Q: What does QSGW with the vertex give for Be₂PoTe (space group No. 122)?
A: The vertex-corrected QSGW band gap is 2.75 eV and the minimum vertical gap Eg,dir at the vertex-corrected QSGW level is 2.77 eV.

Q: What does QSGW with the vertex give for cubic perovskite strontium germanate?
A: The vertex-corrected QSGW band gap is 3.48 eV and the minimum vertical gap Eg,dir at the vertex-corrected QSGW level is 4.19 eV.
As measured, SrGeO3 (Pm-3m) has a band gap of 2.8 eV (cubic perovskite) and a smallest direct gap of 3.5 eV (cubic perovskite).

Task: estimate the QSGW with the vertex result for MoO₆W (space group No. 38).
Answer: vertex-corrected QSGW band gap 3.61 eV and minimum vertical gap Eg,dir at the vertex-corrected QSGW level 3.64 eV